Calculated properties

[r2SCAN+U] Mn3Fe2Cr(PO4)6 (P1): Vzz(Cr) = -0.80 ×10²¹ V/m², η of the EFG at Cr = 0.43, Cr quadrupolar coupling constant CQ (absolute value) = 2.91 MHz, highest Cr NQR frequency = 1.50 MHz
[r2SCAN] NbGe2 (niobium digermanide) (P6222), (0001) facet: specific surface energy = 1.86 J/m2
[r2SCAN] VW5Mo6 (Immm): PDOS(EF) of vanadium 3d orbitals per eV per atom of V = 0.47, PDOS(EF) of tungsten 5d orbitals per eV per atom of W = 0.29, PDOS(EF) of molybdenum 4d orbitals per eV per atom of Mo = 0.44
[HSE06] Ba3ZnTa2O9 (barium zinc tantalate) (P-3m1), (0001) facet, top layer a half-occupied layer of Zn, then Ba, from the bulk band edges: valence band maximum below the vacuum level = 5.28 eV
[HSE06 + SOC] InAsS3 (Cmc21), holes: thermopower S with 1e+18 carriers/cm³ at 900 K = 711 μV K⁻¹, thermopower S with 1e+19 carriers/cm³ at 900 K = 514 μV K⁻¹, thermopower S with 1e+20 carriers/cm³ at 900 K = 317 μV K⁻¹, thermopower S with 1e+21 carriers/cm³ at 900 K = 130 μV K⁻¹
[HSE06] CeAuGe (P63mc): DOS near EF (about ±0.4 eV) = 0.338 states/eV per atom, electron spin polarization in an energy window around EF = 19.29 %, largest local magnetic moment (spin contribution) = 0.987 Bohr magnetons; vs measured: ordered moment 1.05 μB (for Ce, 1.5 K, neutron powder diffraction)
[r2SCAN+rVV10] CaSb4Te7 (P-3m1), at 300 K: lattice thermal conductivity along the a axis within a single 100 nm grain = 1.6 W m⁻¹ K⁻¹, lattice contribution to the thermal conductivity along b within one grain of size 100 nm = 1.6 W m⁻¹ K⁻¹, single-grain lattice thermal conductivity κl (c axis, 100 nm grain) = 0.30 W m⁻¹ K⁻¹
[r2SCAN+rVV10] CsPaCl14 (P1): ΔE(VB1–VB2) = 0.05 eV
[r2SCAN] LaHfF7 (P21): average volume per atom = 17.3 A^3/atom
[r2SCAN+rVV10] KSn2I5 (I4/mcm) (remark: has imaginary modes): lowest phonon frequency ω_min (imaginary shown as negative) = -34 cm-1, max. phonon frequency = 151 cm-1, highest LO phonon frequency at Γ = 150 cm-1
[r2SCAN] Mn2Pd6Sb (C2/m): magnitude of ms(Mn) with SOC = 4.11 Bohr magnetons
[r2SCAN] Ti2TaNi2Al5 (P4/mbm): average partial charge on titanium by Bader partitioning = 1.29 e, average partial charge on tantalum by Bader partitioning = -0.84 e, average partial charge on nickel by Bader partitioning = -2.89 e, average partial charge on aluminum by Bader partitioning = 0.81 e
[r2SCAN+rVV10] BaGa2Sb2 (Pnma): Pugh ratio (K/G) = 1.49, vl = 3.71 km/s, sound velocity vT (shear mode) = 2.21 km/s, average acoustic velocity = 2.44 km/s, Debye temperature TD = 237 K, minimum lattice thermal conductivity κ_min = 0.48 W m⁻¹ K⁻¹
[r2SCAN] LaRh2GaSb (P4/nmm): density of states at the Fermi level = 0.87 per eV per atom
[r2SCAN] Zr2Ni2Ge (C2/c): plasma frequency ωp = 2.87 eV, rms band velocity at the Fermi level = 2.44 ×10⁵ m/s, resistivity–mean free path product (ρλ) = 15.8 ×10⁻¹⁶ Ω m², lowest Drude plasma frequency = 2.51 eV, maximum Drude plasma frequency = 3.31 eV, product of resistivity and electron mean free path along the most favourable axis = 12.6 ×10⁻¹⁶ Ω m²
[r2SCAN+rVV10] Cd4TeSe2S (I-42m), (102) surface, ending in Cd4TeSe2S over Cd4TeSe2S, from the bulk band edges: valence band maximum below the vacuum level = 5.88 eV